DFT results

isotropic Eliashberg theory in PBEsol run on MoGaGe (space group I4mm) finished: isotropic Migdal–Eliashberg critical temperature = 1.2 K
r²SCAN+rVV10 run on HoTiO3Cl (space group C2/m) finished: compression modulus = 110 GPa
HSE run on LiICl4 (space group P4/n) finished: theoretical band gap = 3.51 eV
GGA-PBEsol run on trigonal IrAgCu2 (space group P3m1) finished: lowest optical-branch frequency at the BZ center (negative for an imaginary mode) = 54.63 cm^-1, ab-plane electron-phonon resistivity at 300 K = 8.931 μΩ cm, dimensionless electron–phonon coupling λel-ph = 0.393, electron MFP at 300 K = 9.681 nm
r²SCAN run on orthorhombic BaZrF6 (space group Cmme) finished: V/N = 15.0 Å³/atom [experimental value: volume 15.02 Å³/atom (293 K, diffraction)]
r²SCAN run on trigonal Mg2ZnO3 (space group P-3m1), substitutional Bi on the Mg site (site 3 of 3), substitution level 1/16 finished: a = 3.041 angstrom, lattice parameter c = 14.85 angstrom, average bond length at the dopant site (6 nearest neighbors) = 2.303 angstrom, lattice volume change on a per-atom basis = 5.068 %
r²SCAN+U run on triclinic TlFe2O5 (space group P-1) (remark: the magnetic order is undecided) finished: energy of the lowest non-ferromagnetic order relative to the ferromagnetic state = -87.2 meV per magnetic atom
GGA-PBE run on orthorhombic BaCrSb3 (space group Cmcm) finished: mass density = 6.01 g/cm³, signed distance to the hull of all other phases (positive above) = 117 meV per atom, cohesive energy per atom = 3.15 eV per atom, electronic density of states at the Fermi level N(EF) = 0.36 per eV per atom
r²SCAN run on tetragonal La4AuSbO4 (space group P4/mmm) finished: mass density = 7.05 g/cm³, cohesive energy per atom = 6.18 eV per atom, electronic density of states at the Fermi level N(EF) = 0.31 per eV per atom
VASP (PBE, half hole) run on H–Si(O)–S–Si–CH3 surface dimer (ε = +0.5%) finished: ΔBE(Si 2p, left atom) = 1.13 eV, Si 2p core-level shift of the right atom = 0.82 eV
HSE run on orthorhombic Rb2AgCl (space group Cmcm) finished: theoretical band gap = 0.00 eV
r²SCAN run on orthorhombic Li7Np2N6 (space group Cmmm) finished: mass density = 4.99 g/cm³, signed distance to the hull of all other phases (positive above) = -6 meV per atom, cohesive energy per atom = 4.18 eV per atom, electronic density of states at the Fermi level N(EF) = 0.06 per eV per atom
HISS run on cubic Th3Ni3Sb4 (space group I-43d) finished: theoretical HISS band gap = 1.10 eV, theoretical smallest vertical gap relative to the band gap Eg, both from HISS = 0.16 eV
r²SCAN+rVV10 run on rock-salt PbSe (space group Fm-3m) finished: V/N = 28.9 Å³/atom [experimental value: volume 28.67 Å³/atom (298 K, diffraction)]
r²SCAN run on tetragonal TaIrCo2 (space group P4/mmm) finished: lowest optical-branch frequency at the BZ center (negative for an imaginary mode) = 128.9 cm^-1
HSE06@PBE run on trigonal ordered Cd0.25Mg0.75S0.75Te0.25 (space group P3m1), -1% biaxial strain parallel to (0001) finished: theoretical smallest valence-to-conduction band gap at the same k-point = 1.668 eV
r²SCAN, from the Fermi surface run on tetragonal Hf2TiSb (space group I-4) finished: average plasma frequency = 1.35 eV
GGA-PBEsol run on tetragonal ordered CdS0.5Se0.5 (space group P-4m2), -1.6% biaxial strain parallel to (001) finished: a = 4.147 angstrom, lattice parameter c = 6.098 angstrom, mass density = 5.317 g/cm³, ⟨dNN⟩ = 2.553 angstrom, smallest first-neighbour distance of cadmium = 2.532 angstrom, distance from Cd to its farthest first-shell neighbor = 2.617 angstrom
r²SCAN run on Sc6Ir7Al16 (space group Fm-3m) finished: redness minus yellowness (a* − b*) = -8
r²SCAN+D3(BJ) run on Bi2Se2Te, sheet, two layers, parallel, Se over Se finished: theoretical smallest valence-to-conduction band gap at the same k-point = 1.461 eV
r²SCAN+U run on orthorhombic Ca2CoMnO5 (space group Ima2) finished: largest local moment = 3.28 Bohr magnetons, saturation magnetization = 0.00 T, modulus of the electron spin polarization P(EF) = 100 %, energy of the lowest non-ferromagnetic order relative to the ferromagnetic state = -114 meV per magnetic atom
r²SCAN run on hexagonal Mg2NbB6 (space group P6/mmm), nonmagnetic calculation finished: compression modulus = 185 GPa
r²SCAN run on YVSi (space group P4/nmm) finished: formation energy per atom = -0.63 eV per atom
r²SCAN run on monoclinic K4CuO4 (space group Cm) finished: formation energy per atom = -1.17 eV per atom